## amorphous Ge21In15Te64
r²SCAN+rVV10 results
remark: a learned potential made the glass
volumetric mass density: 5.65 g/cm^3

## GdPu2H8 (Immm)
DFT-r2SCAN results
Drude plasma energy ħΩ_p: 1.04 eV
√⟨v_F²⟩: 1.14 ×10⁵ m/s
ρλ: 60.4 ×10⁻¹⁶ Ω m²
lowest Drude plasma frequency: 0.09 eV
ħω_p (max): 1.38 eV
ρ_0λ along the best axis: 38.6 ×10⁻¹⁶ Ω m²

## TlMnTiCl6 (Cc)
r²SCAN+U+rVV10 results
magnetization: 0.28 T

## sulfur dioxide (SO2) (Aea2, #41), pressurized to 0.5 GPa
G0W0+BSE results
binding energy of the lowest Q = 0 exciton: 3.825 eV
energy of the first bright exciton: 3.568 eV
RI at 589 nm (incl. excitons): 1.555
measured: SO2 (Aea2): refractive index = 1.48 (film, at 670 nm, 85 K, two-angle laser interferometry)

## C6H16Cl4N2O4Pd (P-1, #2)
r²SCAN+rVV10 results
ΔH_f: -0.61 eV atom⁻¹

## CaSiN2 (I-42d)
DFT-PBEsol results
volume: 11.9 Å³/atom
measured: CaSiN2 (Pbca): volume = 12.11 Å³/atom (150 K, diffraction)

## AgK2As3Se6 (P2_1/c, #14), nitrogen on the selenium site (NSe), Wyckoff 4e, fractional coordinates (0.22, 0.09, 0.92), defect formation energy minimized over allowed chemical potentials
r²SCAN+rVV10 with HSE06 band edges results
energy of defect formation with the Fermi level at the gap centre: 2.36 eV

## scandium-oxygen glass (40 at.% Sc and 60 at.% O), zirconium on the scandium site (ZrSc), average over sites, Fermi level at the VBM, μ_Zr from ω-Zr and μ_Sc from hcp Sc
DFT-r2SCAN results
remark: the same calculation in HSE06 failed its lab check; a learned potential made the glass
ΔE_f (charge state +1): -2.33 eV
ΔE_f (charge state 0): 1.56 eV
ΔE_f (charge state -1): 5.65 eV

## Zn4Sr3Ge4 (Immm, #71)
DFT-r2SCAN results
bare intraband plasma frequency ħω_p: 2.14 eV
smallest principal value of unscreened ħω_p: 1.14 eV
lowest plasmon frequency: 13.13 eV
solar absorptance of an opaque sample: 47 %
VLT (10 nm film): 13 %
width of the photon-energy range with hyperbolic dispersion: 0.00 eV

## manganese bismuth telluride (Bi2MnTe4) (R-3m, #166)
rev-vdW-DF2 results
max. atomic moment: 4.21 Bohr magnetons
magnetization: 0.00 T
magnetic energy difference ΔE = E_other − E_FM (lowest-energy other order): -21 meV per magnetic atom
measured: ordered moment = 4.04 μB (for Mn, 10 K, neutron powder diffraction)

## InPbBr3 (P2_1/m, #11)
r²SCAN+rVV10 results
F_vib(50 K): 10 meV per atom
F_vib(100 K): -2 meV per atom
F_vib(200 K): -43 meV per atom
F_vib(298 K): -95 meV per atom
F_vib(600 K): -300 meV per atom
F_vib(1000 K): -632 meV per atom

## Mn3Al10 (P63/mmc), (10-12) surface
DFT-r2SCAN results
workfunction: 4.18 eV

## CrRb2BrCl3 (Aea2, #41)
r²SCAN+U+rVV10 results
m*_h,a: 1.0 mₑ
hole mass along the b-axis: 1.0 mₑ
hole mass parallel to the c-axis: 15 mₑ

## PtLa2BaO5 (P4/mbm, #127), zirconium on the lanthanum site (ZrLa), defect formation energy minimized over growth conditions
r²SCAN with HSE06 band edges results
remark: further charges may be stable
energy of formation for net charge +1 with the electron chemical potential at the VBM: 0.87 eV
energy of formation for net charge 0 with the electron chemical potential at the VBM: 3.67 eV
energy of formation for net charge -1 with the electron chemical potential at the VBM: 6.36 eV
energy of formation for net charge -2 with the electron chemical potential at the VBM: 9.37 eV
energy of formation for net charge -3 with the electron chemical potential at the VBM: 12.09 eV

## CoAsTe (P213)
DFT-HSE06 results
volume: 17.7 Å³/atom

## Sn2SrBaSe4 (P2/m, #10)
DFT-PBEsol results
remark: without LO-TO splitting
highest phonon wavenumber at q = 0 (without LO–TO splitting): 146 cm⁻¹